Computed values

At the DFT-PBE level, K<sub>3</sub>LiI<sub>4</sub> [Pm-3m] shows a hole eff. mass (directional harmonic avg.) of 1.024 mₑ, a polycrystalline shear modulus in the Voigt-Reuss-Hill approximation of 6.27 GPa, a modulus of elasticity (Hill average) of 15.99 GPa, a highest phonon frequency at q = 0 for the cell used in the calculation of 116.7 cm-1, a polycrystalline Poisson's ratio ν (Hill average) of 0.274 and a longitudinal wave velocity of the polycrystalline aggregate of 2.555 km s⁻¹. At the PBEsol, quasi-harmonic to first order level, ThFe2B6 [Immm] shows a mean linear thermal expansivity at 300 K calculated with the PBEsol functional of 5.9 ppm/K, a linear thermal expansivity α averaged from 300 K to 1000 K using the PBEsol functional of 7.7 ppm/K, an average Grüneisen parameter at 300 K (PBEsol) of 1.48 and an isochoric thermal pressure coefficient at 300 K calculated with the PBEsol functional of 4.51 MPa/K. According to r2SCAN+rVV10, CsRbF<sub>2</sub> [Fm-3m] has an E<sub>f</sub> of -2.86 eV per atom. At the DFT-PBEsol level, the (111) surface of cubic silver oxide (8.1 Å film) shows a calculated electronic band gap of 0.57 eV. In the lab, bulk Ag2O (Pn-3m) shows a band gap of 1.4 eV. At the DFT-HSE06 level, NaInF<sub>4</sub> [P2<sub>1</sub>/c] shows a net spin moment of 0.00 μB/atom. According to DFT-PBEsol, AgCu<sub>3</sub>Ni<sub>2</sub>AlSn [Pmm2] (2 + 2 superlattice) has a mean atomic volume of 13.2 Å3/atom. At the AMSET (r2SCAN's bands fitted to HSE06's, with spin-orbit coupling) level, tetragonal PbTiO3 [P4mm] (temperature: 300, bands: hse06, carriers: holes, doping: 19) shows a hole mobility at 300 K (AMSET) of 43 cm²/Vs, an AMSET-calculated p-type mobility at 300 K along the axis with the second-highest mobility of 53 cm²/Vs, a Fröhlich scattering fraction for holes in the impurity-free crystal at 300 K of 64 %, an inverse hole lifetime due to polar phonons in the impurity-free crystal at 300 K of 46.6 per ps, an AMSET carrier mobility at a p-type doping level of 10¹⁹ cm⁻³ and T = 300 K of 73 cm²/Vs and a p-type conductivity at p = 10¹⁹ cm⁻³ and 300 K (AMSET) of 117 S/cm. According to Tersoff (force field), ZnO [F-43m] has a mean atomic volume of 11.8 Å3/atom. Experimentally, ZnO (P63mc) has a volume of 11.80 Å³/atom (diffraction). According to r2SCAN+rVV10, ThZrCl<sub>8</sub> [I-4] has a density of 4.14 g/cm^3, an energy relative to competing phases of 47 meV/atom and a cohesive energy of the solid of 4.61 eV per atom. At the r2SCAN+rVV10 level, KNaHg2Cl6 [Pmc21] shows a density of 4.38 g/cm^3, an energy relative to competing phases of 25 meV/atom and a cohesive energy of the solid of 2.53 eV per atom. At the DD-r2SCANH with spin-orbit coupling level, Ba2PdH4 [Pnma] shows an E<sub>g</sub>^dir − E<sub>g</sub> (DD-r2SCANH) of 0.10 eV. At the DFT-r2SCAN level, osbornite (titanium nitride) (at 6 GPa) shows an e-ph coupling constant of 0.721 and an electronic mean free path ℓ at 300 K of 4.063 nm. At the a Pourbaix diagram (r2SCAN, with tabulated energies of ions and oxides) level, CuMo<sub>3</sub>Se<sub>3</sub> [P6<sub>3</sub>/m] shows a fraction of non-O, non-H atoms dissolved or released as gas at pH 0 and 0 V of 26 %, a volume of oxygen-bearing solid decomposition products relative to the original volume at 0 V and pH 0 of 0.0 and a Pourbaix decomposition energy at pH 0 and 0 V of 0.49 eV per atom. According to DFT-PBE, copper(I) chloride [F-43m] (on the lattice of CuBr) has a calculated minimum direct energy gap of 0.232 eV. As measured, unstrained CuCl (F-43m) has a band gap of 3.3 eV. According to DFT-r2SCAN, NaV2O4 [Pnma] has a density of 4.50 g/cm^3, an energy relative to competing phases of -22 meV/atom, a cohesive energy of the solid of 5.68 eV per atom and a total DOS at the Fermi energy of 0.30 per eV per atom. At the DFT-r2SCAN level, Nd2Rh2CuGe3 [Amm2] shows a density of 8.47 g/cm^3, an energy relative to competing phases of -3 meV/atom and a total DOS at the Fermi energy of 0.44 per eV per atom. According to rev-vdW-DF2, a 2D sheet of CdCl2-type cobalt chloride [R-3m] (2 layers) has a cleavage energy E<sub>cl</sub> of 0.24 J m-2. According to DFT-PBE, HfTiTa<sub>2</sub>O<sub>6</sub> [P-1] has a mean atomic volume of 13.8 Å3/atom. According to DFT-r2SCAN, half-Heusler MgNiSb [F-43m] has a plasma energy (minimum over polarisation directions) of 5.88 eV, a solar absorptance of a flat surface of 45 %, a localised surface plasmon Q factor (−ε<sub>1</sub>/ε<sub>2</sub>) for 800 nm light of 0.47, a reflectivity at 800 nm of 45 %, a daylight transmittance at a film thickness of 10 nm of 76 % and a 800 nm reflectivity contrast between light polarizations of 0 points. According to DFT-PBEsol, rock-salt lithium chloride (-3% biaxial strain in the (110) plane) has a minimum optical phonon frequency ω<sub>min</sub> at the Γ point (imaginary modes negative) of 213.7 cm-1. According to r2SCAN+rVV10, Mn<sub>2</sub>Sb<sub>6</sub>Se<sub>11</sub> [P-3m1] has a density of 5.54 g/cm^3, an energy relative to competing phases of 37 meV/atom and a cohesive energy of the solid of 3.20 eV per atom. At the Boltzmann equation in PBEsol level, La<sub>2</sub>CoGaO<sub>6</sub> [R-3] (temperature: 300) shows an average lattice thermal conductivity at 300 K (PBEsol) of 2.06 W/(m·K). At the HSE06@PBE level, Pb<sub>2</sub>AsI [Amm2] (at 2 GPa) shows a calculated minimum direct energy gap of 0.655 eV. At the DFT-PBE level, pyrite-type platinum dibismuthide (remark: doubtful) shows a mean density of states in a window of roughly ±0.4 eV centred on E<sub>F</sub> of 0.331 states/eV per atom. According to r2SCAN+U, LiPdCrF<sub>6</sub> [P-31c] has a density of 4.52 g/cm^3 and an energy relative to competing phases of -13 meV/atom. At the DFT-PBEsol level, BaPt2 [Fd-3m] shows a smallest principal value of the phonon-limited resistivity tensor at 300 K of 25.48 μΩ·cm, a ratio of the largest to the smallest principal resistivity of 1.00 and a 300 K nanowire resistivity for a square cross section 8 nm on a side of 49.4 μΩ·cm. According to r2SCAN+rVV10, LiTl<sub>3</sub>Bi [I4mm] has a calculated electronic band gap of 0.00 eV. At the DFT-r2SCAN level, MoAs<sub>2</sub>Te<sub>2</sub> [P3m1] shows a density of 6.02 g/cm^3, an energy relative to competing phases of 0 meV/atom and a cohesive energy of the solid of 3.36 eV per atom. According to DFT-PBE, K<sub>3</sub>LiPt<sub>2</sub>O<sub>6</sub> [C2/m] (no spin) has an E<sub>f</sub> of -1.13 eV per atom. At the rSCAN level, rock-salt NaCl [Fm-3m] shows a conduction-band effective mass of 0.40 mₑ. At the r2SCAN+U+rVV10 level, CaLaFeO<sub>4</sub> [P4/nmm] shows a density of 5.46 g/cm^3 and an energy relative to competing phases of 65 meV/atom. According to DFT-r2SCAN, RbNa(BF4)2 [P-3] has a density of 2.63 g/cm^3, an energy relative to competing phases of 8 meV/atom and a cohesive energy of the solid of 4.94 eV per atom.